At the rSCAN level, hcp aluminum (P6₃/mmc) shows a volume of 16.0 Å³/atom. Experiment gives Al (Fm-3m) a volume of 16.60 Å³/atom (diffraction).
At the r²SCAN level, Ta6Mo2Rh (C2/m) shows a nearest neighbours (Ta–Mo) of 2.73 Å and a nearest neighbours (Ta–Rh) of 2.77 Å.
At the r²SCAN+rVV10 level, P63/mmc Ta3AlC2(0001) on Cmcm ZrSi2(010) shows a work of separation of 5.33 J/m², a shortest distance across of 2.60 Å and a contact potential of -0.36 eV.
At the r²SCAN level, tetragonal AgFePdPt (P4mm) shows a unscreened plasma energy of free electrons of 6.08 eV, a least unscreened plasma energy over polarisations of 5.96 eV, a plasmonic quality −ε1/ε2 at 633 nm of 0.23, a sunlight absorbed by an opaque piece of 35 %, a daylight through a 10 nm film of 20 % and a width of hyperbolic range of 0.00 eV.
According to BEEF-vdW, CdZn3SeTe3 (R3m) has a lowest optical phonon at the zone centre (negative if imaginary) of -31.11 cm⁻¹.
According to r²SCAN, orthorhombic K₃B₃O₄(OH)₄·2H₂O (Cmc2₁) has a distance to the next valence band of 0.00 eV.
At the r²SCAN+rVV10 with HSE06 band edges level, V(Cd) in chalcopyrite CdSb₂Si (in the growth that favours it most) shows a formation energy with Fermi level at valence band top (charge 0) of 1.56 eV, a formation energy with Fermi level at valence band top (charge -1) of 1.58 eV and a formation energy with Fermi level at valence band top (charge -2) of 1.63 eV.
According to r²SCAN, TbNiBC (P4/nmm) has an electrons per atom (filled shells, Tb 5d) of 1.9, an electrons per atom (filled shells, Ni 3d) of 8.8, a band centre from the Fermi level (filled shells, Ni 3d) of -2.32 eV, an electrons per atom (filled shells, B 2p) of 2.6, an electrons per atom (filled shells, C 2p) of 3.3 and a band centre from the Fermi level (filled shells, C 2p) of -2.83 eV.
At the r²SCAN level, tetragonal GePtSi₂Sr (I4mm) shows a colour CIELAB (L*) of 74, a colour CIELAB (a*) of 3, a colour CIELAB (b*) of 0.00 and a colour CIELAB (C*) of 3.
At the PBEsol+D3(BJ) level, monoclinic C₁₄H₁₈Ag₂Cl₄N₂ (C2/m) (remark: doubtful: it includes the strain energy of another functional's geometry) shows a formation energy of -0.14 eV/atom.
At the r²SCAN level, monoclinic GeNiPtSr (P2/c) (2 + 2 superlattice) shows a density of 8.270 g/cm³, a mean distance to the nearest neighbour of 2.578 Å, a lattice constant a of 5.858 Å, a lattice constant b of 8.456 Å, a lattice constant c of 7.363 Å and a β of the conventional cell of 114.3 °.
According to r²SCAN, orthorhombic Al₃GeSr₄ (Pmm2) has a shear modulus of 20.4 GPa, a Young's modulus of 50.5 GPa, a Poisson ratio of 0.24, a density of 3.23 g/cm³, a hydrostatic bulk modulus of 32.3 GPa and a universal anisotropy index of 0.72.
According to r²SCAN, LaPtSiN (P4/nmm) has a states at the Fermi level of 0.37 per eV per atom.
At the r²SCAN+SOC level, ScPt2Zn (I4/mmm) (-2.25% uniaxial strain along [100]) shows a density of states within about 0.2 eV of the Fermi level of 0.301 states/eV per atom, a mean Fermi velocity of 7.095 10⁵ m/s, an energy relative to the unstrained cell of 3.277 meV/atom and a uniaxial stress, positive in tension of -2.736 GPa.
At the a learned potential level, amorphous Al43Si29Ta28 oxide shows a density of 4.009 g/cm³, a number density of 69.752 atoms/nm³ and a mean coordination of the cations of 4.461.
According to HSE06, monoclinic Cl₉Cr₂Cs₃Sr (C2) has a sizes of the largest moments within atomic spheres (Cr) of 3.46 μB.
According to r²SCAN+rVV10, tetragonal CeLa₄P₅ (I4/m) has a net magnetic moment of 0.00 μB/atom.
At the r²SCAN level, CsNdTa2O7 (P4/mmm) shows a quadrupole coupling size (Ta) of 1303 MHz and a highest NQR line (Ta) of 279 MHz.
At the r²SCAN+U level, tetragonal CrHfNbO₆ (P4₂nm) (at 600 K) shows a lattice thermal conductivity of 4.1 W/(m K), an isotopically pure lattice thermal conductivity of 4.1 W/(m K), a lattice thermal conductivity in 100 nm grains of 3.1 W/(m K), a lattice thermal diffusivity of 1.2 mm²/s, an isochoric heat capacity of 3.34 MJ/(m³ K) and a heat capacity weighted anharmonic linewidth percent of frequency of 5.0.
At the r²SCAN level, hexagonal Be₃F₉MgRb (P6̄c2) shows an energy above hull of 0.0 meV/atom, a cohesive energy of 5.11 eV/atom and a density of 2.79 g/cm³.
According to r²SCAN+rVV10, monoclinic Cs₂Np₂PaS₆ (C2/m) has an energy above hull of 12 meV/atom, a cohesive energy of 5.27 eV/atom, a density of 5.38 g/cm³ and a formation energy with spin-orbit coupling of -1.898 eV/atom.
At the PBEsol level, orthorhombic Co₂Hf₂Zn (Immm) shows a calculated band gap of 0.00 eV.
According to r²SCAN+U, trigonal Cl₆InNpPb (P3̄1c) has a mean Bader basin volume (Pb) of 24.7 Å³, a mean Bader basin volume (In) of 33.6 Å³, a mean Bader basin volume (Np) of 21.4 Å³ and a mean Bader basin volume (Cl) of 36.7 Å³.
At the r²SCAN level, IrGe (Pnma) shows a mean on site force constant (Ir) of 186 N/m and a mean on site force constant (Ge) of 174 N/m.